* Mg2Hg8SeS9 [P1]: r²SCAN+rVV10 shear modulus 18 GPa, Young's modulus 46 GPa
* PtPdScY [Amm2]: r2SCAN shear modulus 33.1 GPa, Young's modulus 90.1 GPa, Poisson ratio 0.36, density 8.85 g/cm³, hydrostatic bulk modulus 105 GPa, universal anisotropy index 0.45
* AlCa12Sr3 [P4/mmm]: r2SCAN shear modulus 10.1 GPa, Young's modulus 25.4 GPa, Poisson ratio 0.26, density 1.89 g/cm³, hydrostatic bulk modulus 17.5 GPa, universal anisotropy index 2.3
* PdTe2 [Pa-3]: r2SCAN shear modulus 24.1 GPa, Young's modulus 65.4 GPa, Poisson ratio 0.36, density 8.11 g/cm³, hydrostatic bulk modulus 76.0 GPa, universal anisotropy index 0.03 [experiment: PdTe2 (CdI2 type, P-3m1): density = 8.29 g/cm³ (polycrystal); PdTe2 (trigonal CdI2 type, P-3m1): bulk modulus = 102 GPa (high-pressure X-ray diffraction)]
* CuGaP2Cl4 [Ccce]: r²SCAN+rVV10 shear modulus 7.1 GPa, Young's modulus 18.3 GPa, Poisson ratio 0.29, density 2.88 g/cm³, hydrostatic bulk modulus 14.5 GPa, universal anisotropy index 0.89
* Ti4Cd3PbO12 [R-3]: r2SCAN shear modulus 35 GPa, Young's modulus 87 GPa
* PtNb2Ta5 [C2/m]: r2SCAN shear modulus 69.0 GPa, Young's modulus 186 GPa, Poisson ratio 0.35, density 15.2 g/cm³, hydrostatic bulk modulus 207 GPa, universal anisotropy index 0.11
* MgLaCa2N [P4/mmm]: r²SCAN+rVV10 shear modulus 32.6 GPa, Young's modulus 79.8 GPa, Poisson ratio 0.23, density 3.29 g/cm³, hydrostatic bulk modulus 46.6 GPa, universal anisotropy index 0.40
* TaLaB4 [P6/mmm]: r2SCAN shear modulus 204 GPa, Young's modulus 459 GPa, Poisson ratio 0.13, density 9.02 g/cm³, hydrostatic bulk modulus 205 GPa, universal anisotropy index 0.13
* Ga2CoCr [P21/c]: r2SCAN shear modulus 56 GPa, Young's modulus 144 GPa
* MoCr2PtN [P4/mmm]: r2SCAN shear modulus 115 GPa, Young's modulus 293 GPa, Poisson ratio 0.28, density 10.8 g/cm³, hydrostatic bulk modulus 218 GPa, universal anisotropy index 0.28
* Au2CoSc3 [P4/mmm]: r2SCAN shear modulus 45.7 GPa, Young's modulus 120 GPa, Poisson ratio 0.32, density 8.95 g/cm³, hydrostatic bulk modulus 110 GPa, universal anisotropy index 0.25
* Zr2Sc2CsN5 [P63/mmc]: r2SCAN shear modulus 90 GPa, Young's modulus 227 GPa
* C32H36N8O2Tl2 [P-1]: r²SCAN+rVV10 shear modulus 5.7 GPa, Young's modulus 15.0 GPa, Poisson ratio 0.31, density 2.12 g/cm³, hydrostatic bulk modulus 12.9 GPa, universal anisotropy index 2.2
* AlScB3 [Cmcm]: r2SCAN shear modulus 186 GPa, Young's modulus 421 GPa, Poisson ratio 0.13, density 3.50 g/cm³, hydrostatic bulk modulus 187 GPa, universal anisotropy index 0.18
* YSr3S4 [Cmmm]: r²SCAN+rVV10 shear modulus 42.6 GPa, Young's modulus 105 GPa, Poisson ratio 0.23, density 3.96 g/cm³, hydrostatic bulk modulus 65.0 GPa, universal anisotropy index 0.85
* PbNa2I4 [Cmmm]: r²SCAN+rVV10 shear modulus 8.5 GPa, Young's modulus 21.3 GPa, Poisson ratio 0.26, density 4.83 g/cm³, hydrostatic bulk modulus 14.5 GPa, universal anisotropy index 0.31
* Au3Rb5O2 [Pbam]: r²SCAN+rVV10 shear modulus 13.1 GPa, Young's modulus 33.5 GPa, Poisson ratio 0.28, density 6.03 g/cm³, hydrostatic bulk modulus 24.8 GPa, universal anisotropy index 0.71
* AgGaAl2 [R-3m]: r²SCAN+rVV10 shear modulus 32 GPa, Young's modulus 86 GPa
* ZnIrHf [Cmcm]: r2SCAN shear modulus 78 GPa, Young's modulus 205 GPa
* Sc3SeS2 [P-3m1]: r2SCAN shear modulus 56 GPa, Young's modulus 141 GPa
* NiMnV2 [Fm-3m]: r2SCAN shear modulus 42 GPa, Young's modulus 114 GPa
* SbSe2 [P-3m1]: r²SCAN+rVV10 shear modulus 12.6 GPa, Young's modulus 33.6 GPa, Poisson ratio 0.33, density 5.83 g/cm³, hydrostatic bulk modulus 26.9 GPa, universal anisotropy index 3.8
* NaCl-type LaAs: r²SCAN+rVV10 shear modulus 45 GPa, Young's modulus 112 GPa